Computed values

formula & symmetry & case & measured & method & remark & result \\
\hline
UNi$_{2}$Ru & P4/mmm, no. 123 & - & - & DFT-r2SCAN & - & nearest neighbours (Ni–Ni) 2.67 Å; nearest neighbours (U–Ru) 2.67 Å \\
ordered MnTe$_{0.5}$Se$_{1.5}$ & P$\bar{3}$m1, no. 164 & - & - & r2SCAN+rVV10 & - & states at the Fermi level 0.35 per eV per atom \\
Mg$_{6}$SiO$_{8}$ & Fm$\bar{3}$m, no. 225 & 600 K & - & DFT-r2SCAN & - & frequency below which heat is carried (50%) 136 cm-1; frequency below which heat is carried (90%) 378 cm-1 \\
NiCu$_{2}$Al & P4/mmm, no. 123 & - & - & SevenNet-l3i5 (machine-learned potential) & - & elastic constant C44 69.53 GPa; Poisson's ratio (Hill average) 0.359 \\
NbPt$_{7}$ & C2/m, no. 12 & - & - & DFT-r2SCAN & - & elastic constant (C46) 0.7 GPa \\
CrNi8 & I4/mmm & - & CrNi8 (alloy, Fm-3m): saturation moment per atom 0.0415 μB (5 K, SQUID magnetometry) & DFT-r2SCAN & - & magnetisation 0.88 T; spin polarisation at Fermi level -8 % \\
CuRhS$_{2}$ & R$\bar{3}$m, no. 166 & - & - & HSE06+SOC & - & undoped Seebeck coefficient with scattering by density of states (900 K) -829 μV/K \\
Ca$_{4}$N$_{2}$ClF & R$\bar{3}$m, no. 166 & - & - & diffusion Monte Carlo on cohesion (with LDA's fixed nodes) & - & cohesive energy by diffusion Monte Carlo 4.36 eV per atom \\
CaCrF$_{4}$ & I4/mcm, no. 140 & 300 K & - & r2SCAN+U & - & frequency below which heat is carried in 100 nm grains (50%) 85 cm-1; frequency below which heat is carried in 100 nm grains (90%) 259 cm-1 \\
cubic Li$_{2}$S(111) covered by hexagonal NbN(10$\bar{1}$0) & - & - & - & r2SCAN+rVV10 & this method failed a lab check: work of separation & work of separation 0.422 J/m² \\
CaAs$_{2}$ & P2$_{1}$/m, no. 11 & - & - & r2SCAN+SOC & The undoped crystal's own electrons and holes change the coefficient by 10 μV/K or more up to 10¹⁹ per cm³ at 300 K, up to 10¹⁹ at 600 K and up to 10²⁰ at 900 K, and the second set's often at heavier doping and lower temperature too. Those values, of which some even have their sign reversed, hang on the overlap, and on giving electrons and holes the same relaxation time. r2SCAN can close a real gap & undoped conductivity over relaxation time (600 K) 4.4 ×10¹⁸ per Ω m s; undoped conductivity over relaxation time (900 K) 8.1 ×10¹⁸ per Ω m s \\
CrPt$_{7}$ & I4/mmm, no. 139 & +3% axial strain along [001] at fixed cross-section & - & PBEsol+DMFT & - & largest lasting moment of a d shell in the paramagnet 3.566 μB; largest instantaneous moment of a d shell 3.797 μB \\
K$_{4}$SiGeAs$_{4}$ & I222, no. 23 & - & - & PBEsol+D3(BJ) & - & hole mass (harmonic mean over directions) 0.779 m_e; energy of mixing from K2SiAs2 and K2GeAs2 in the Ibam structure 1.196 meV/atom \\
monoclinic Rb$_{2}$KScF$_{6}$ & - & - & - & DFT-r2SCAN & - & mean Bader basin volume (Rb) 26.6 Å³; mean Bader basin volume (K) 18.4 Å³; mean Bader basin volume (Sc) 8.0 Å³; mean Bader basin volume (F) 17.1 Å³ \\
hexagonal Ru(0001) covered by L21 Co$_{2}$MnAl(111) & - & - & - & r2SCAN+rVV10 & - & work of separation 4.65 J/m²; shortest distance across 2.43 Å; contact potential -0.840 eV \\
Ni$_{3}$Rh$_{2}$Se$_{8}$ & C2/m, no. 12 & - & - & DFT-HSE06 & - & sizes of the largest moments within atomic spheres (Ni) 1.19 μB \\
CeBe$_{13}$ & Fm$\bar{3}$c, no. 226 & - & - & DFT-r2SCAN & - & net magnetic moment 0.06 μB per atom \\
Sn3S4Se2 & - & sheet, +1.5% biaxial strain in its plane & - & PBEsol+D3 & doubtful & mean electron effective mass 0.36 electron masses \\
NiGa(BO3)2 & P-1 & at 600 K & - & r2SCAN+U & - & lattice thermal conductivity 6.5 W/(m K); isotopically pure lattice thermal conductivity 6.5 W/(m K); lattice thermal conductivity in 100 nm grains 5.3 W/(m K); lattice thermal diffusivity 1.6 mm²/s; isochoric heat capacity 4.11 MJ/(m³ K); heat capacity weighted anharmonic linewidth percent of frequency 2.6 \\
Zr$_{6}$RhAl$_{2}$ & P$\bar{6}$2m, no. 189 & - & - & DFT-r2SCAN & - & permittivity at 633 nm (ε1) 2.9; permittivity at 633 nm (ε2) 23 \\
MnCuAu$_{2}$ & P4/mmm, no. 123 & - & - & DFT-r2SCAN & - & resistivity times mean free path along worst axis 9.84 ×10⁻¹⁶ Ω m²; spin polarisation of current 35 % \\
V$_{4}$Co$_{5}$Sb$_{5}$ & I$\bar{4}$, no. 82 & +1% (100) biaxial strain & - & DFT-r2SCAN & - & energy relative to the unstrained cell 2.797 meV/atom; mean in-plane stress, positive in tension 2.672 GPa \\
Zr$_{3}$Te$_{4}$ & C2/m, no. 12 & - & - & r2SCAN+rVV10 & - & states at the Fermi level per eV per atom of its element (Zr 4d) 0.98; states at the Fermi level per eV per atom of its element (Te 5s) 0.004; states at the Fermi level per eV per atom of its element (Te 5p) 0.11 \\
RbInAl$_{2}$I$_{8}$ & P$\bar{3}$, no. 147 & - & - & r2SCAN+rVV10 & - & electrons per atom (filled shells, Rb 4p) 6.0; band centre from the valence band top (filled shells, Rb 4p) -11.03 eV; electrons per atom (filled shells, In 5s) 2.0; band centre from the valence band top (filled shells, In 5s) -2.55 eV; electrons per atom (filled shells, In 5p) 1.0; electrons per atom (filled shells, Al 3p) 1.8 \\
zinc gallate spinel & - & +1.5% uniaxial strain parallel to [110] & - & DFT-HSE06 & - & lowest optical phonon at the zone centre (negative if imaginary) 131.2 cm⁻¹ \\
Li3LaAs2 & P-3m1 & (0001) surface & - & DFT-r2SCAN & may be polar & surface energy 0.84 J/m² \\
AlGaSb2O8 & P2 & -0.5% biaxial strain in the (001) plane & - & DFT-PBEsol & - & lowest optical phonon at the zone centre (negative if imaginary) 167.9 cm⁻¹; mean electronic relative permittivity 4.440; long-wavelength refractive index (mean over directions) 2.107 \\
orthorhombic Mg$_{2}$SiO$_{4}$(101)/orthorhombic Zn$_{2}$SnO$_{4}$(101) [spinel (111)] heterostructure & - & - & - & r2SCAN+rVV10 with HSE06 band edges & - & valence offset (film less substrate) -0.68 eV; conduction offset (film less substrate) 3.29 eV \\
Mo2VSe6 & Cm & - & - & r2SCAN+rVV10 & - & density of states within about 0.2 eV of the Fermi level 0.192 states/eV per atom; spin polarisation near the Fermi level -34.41 %; largest spin moment on one atom 0.929 μB \\
TiMnB & P$\bar{6}$2m, no. 189 & - & - & r2SCAN+SOC & - & orbital moments (spins along c, Ti) -0.004 μB; orbital moments (spins along a, Ti) -0.005 μB \\
Hf2Pt2AlSb & I-42d & - & - & DFT-r2SCAN & signs depend on the cell's orientation & piezoelectric strain coefficient (d14) -2.8 pC/N; piezoelectric strain coefficient (d36) -2.2 pC/N \\
Y$_{3}$Pd$_{12}$Bi & P4/mmm, no. 123 & - & - & DFT-r2SCAN & - & permittivity at 633 nm (ε1) 9.7; permittivity at 633 nm (ε2) 20 \\